Computed values

monoclinic In2SnSe3 [P2_1/m]
functional: GGA-PBEsol
remark: doubtful: it includes the strain energy of another functional's geometry
formation enthalpy: -0.42 eV/atom

orthorhombic SrNb2O4 [Pbcm], CB electrons
functional: r²SCAN + SOC
thermopower at 900 K for a doping level of 1e+18 cm⁻³: -724 μV K⁻¹
thermopower at 900 K for a doping level of 1e+19 cm⁻³: -530 μV K⁻¹
thermopower at 900 K for a doping level of 1e+20 cm⁻³: -331 μV K⁻¹
thermopower at 900 K for a doping level of 1e+21 cm⁻³: -135 μV K⁻¹

monoclinic Cu(O2)F3(10-2) slab [P2/m], top layer a half layer of Cu, then OF
functional: r²SCAN+rVV10
sphere-integrated magnetisation of the outermost copper atoms: 0.00 Bohr magnetons
sphere-integrated magnetisation of the outermost oxygen atoms: 0.51 Bohr magnetons

hexagonal Mg5B2 [P-6m2]
functional: r²SCAN
cell volume per atom: 16.8 Å³ per atom

monoclinic CaBi4S7 [Cm]
functional: r²SCAN+rVV10
formation enthalpy: -0.77 eV/atom

triclinic BiMnVO5(113) slab [P-1], top layer Bi0.5O (out of BiMnVO5), then a half layer of BiMnVO5, Bi0.5MnVO4 (out of BiMnVO5) and BiMnVO5
functional: r²SCAN+U
displacement of surface bismuth atoms away from the middle of the slab: -0.69 angstrom

hexagonal SnTa3S6 [P6_3/mcm], mobile holes (h⁺)
functional: r²SCAN + SOC
remark: The undoped crystal's own electrons and holes change the coefficient by 10 μV/K or more up to 10²¹ per cm³ at 300 K, up to 10²¹ at 600 K and up to 10²¹ at 900 K, and the second set's often at heavier doping and lower temperature too. Those values hang on the overlap, and on giving electrons and holes the same relaxation time. r2SCAN can close a real gap. HSE06 gives these bands no gap
thermopower at 900 K for a doping level of 1e+18 cm⁻³: 32 μV K⁻¹
thermopower at 900 K for a doping level of 1e+19 cm⁻³: 32 μV K⁻¹
thermopower at 900 K for a doping level of 1e+20 cm⁻³: 31 μV K⁻¹
thermopower at 900 K for a doping level of 1e+21 cm⁻³: 25 μV K⁻¹

alpha-Ti3C2Si, +3% biaxial strain parallel to (10-10)
functional: HSEsol
density of electronic states g(E) within roughly 0.4 eV on either side of the Fermi level: 0.257 states/eV per atom
strain energy: 29.20 meV per atom
⟨σ_∥⟩ (tension positive): 12.82 GPa

tetragonal SrPtGe [I4_1md]
functional: r²SCAN
electron occupation of the 5d subshell per platinum atom: 9.2
band center ε_5d − E_F of occupied Pt states: -3.37 eV
electron occupation of the 4s subshell per germanium atom: 1.6
band center ε_4s − E_F of occupied Ge states: -8.72 eV
electron occupation of the 4p subshell per germanium atom: 3.2
band center ε_4p − E_F of occupied Ge states: -2.79 eV

trigonal HfTiVN3 [P3m1], +0.8% biaxial strain parallel to (0001)
functional: r²SCAN+SOC
density of electronic states g(E) within roughly 0.2 eV on either side of the Fermi level: 0.503 states/eV per atom
strain energy: 1.725 meV per atom
⟨σ_∥⟩ (tension positive): 3.443 GPa

orthorhombic thorium tritelluride(010) slab [Cmcm]
functional: r²SCAN+D4
E_vac − E_F: 4.46 eV

hexagonal TiVAl [P6_3/mmc]
functional: r²SCAN
real part ε_1 of the complex permittivity for 633 nm light: 13
optical dielectric constant (imaginary part, 633 nm): 30

nevskite (bismuth monoselenide) [P-3m1], mobile holes (h⁺)
functional: HSE06 + SOC
thermopower at 300 K for a doping level of 1e+18 cm⁻³: -24 μV K⁻¹
thermopower at 300 K for a doping level of 1e+19 cm⁻³: -17 μV K⁻¹
thermopower at 300 K for a doping level of 1e+20 cm⁻³: 42 μV K⁻¹
thermopower at 300 K for a doping level of 1e+21 cm⁻³: 6 μV K⁻¹

orthorhombic Ta3Pd2Pt2 [Cmmm]
functional: r²SCAN
ε_2^inter(3 eV): 15
ε_2^inter(5 eV): 12

rhombohedral K4HgBi2 [R-3m]
functional: r²SCAN+rVV10
conduction-band density-of-states effective mass: 0.22 m0
CB effective density of states at 300 K: 2.6e+18 cm^-3
spacing of the two lowest CBs: 1.66 eV
hole eff. mass: 2.6 m0
hole density-of-states effective mass: 9.0 m0
effective density of states in the valence band at 300 K: 6.7e+20 cm^-3

rhombohedral copper germanate [R-3]
functional: r²SCAN shifted to the HSE06 gap
refractive index at 589 nm (E ⊥ c): 1.65
refractive index at 589 nm for light polarized along c: 1.72

hexagonal lead(IV) sulfide [P6_3mc]
functional: Boltzmann equation in r²SCAN+rVV10
relative coherence contribution to the lattice thermal conductivity at 300 K (BTE, r2SCAN): 2.38 %
ratio of largest to smallest principal lattice thermal conductivity at 300 K from the phonon Boltzmann equation at the r²SCAN level: 4.73
smallest eigenvalue of the κ_L tensor at 300 K (r2SCAN-BTE): 1.15 W m-1 K-1
mean ratio of phonon line width to phonon frequency at 300 K (DFT-BTE, r2SCAN): 3.38 %
⟨κ_latt⟩ at 300 K (r2SCAN, plus dispersion for layers and chains): 4.01 W m-1 K-1

monoclinic Ca2W2N5 [C2/m], isolated Ag solute atom
functional: r²SCAN
remark: it replaces Ca; with a chemical potential of -2.83 eV for the replaced atom
solution energy relative to the elemental solute: 0.68 eV

triclinic Na6U2Mo4O21 [P-1]
functional: r²SCAN
cell volume per atom: 14.1 Å³ per atom
experiment: volume 14.33 Å³/atom (diffraction)

monoclinic ZrO2 [P21/c], Cl on O's site next to interstitial F
functional: HSE
trap level E_t − E_v (2+/0): 1.47 eV
trap depth E_c − E_t (2+/0): 3.74 eV
trap level E_t − E_v (0/-): 4.98 eV
trap depth E_c − E_t (0/-): 0.23 eV

ThCu2In [P63/mmc]
functional: r²SCAN
⟨V_Bader⟩(Th): 23.0 Å3
⟨V_Bader⟩(Cu): 16.8 Å3
⟨V_Bader⟩(In): 23.1 Å3

tetragonal Mg2CdTe3 [P4_2/mnm]
functional: r²SCAN+rVV10
formation enthalpy: -0.81 eV/atom

Sb2Te3 (0001) (R-3m) with a Ta2Ni (110) (I4/mcm) overlayer
functional: r²SCAN+rVV10
minimum interfacial distance: 2.76 angstrom
interface dipole (ID): -1.05 eV

monoclinic Cu3Ag2Au2 [C2/m]
functional: r²SCAN
Cu–Au nearest-neighbor distance: 2.60 angstrom
Cu–Ag nearest-neighbor distance: 2.74 angstrom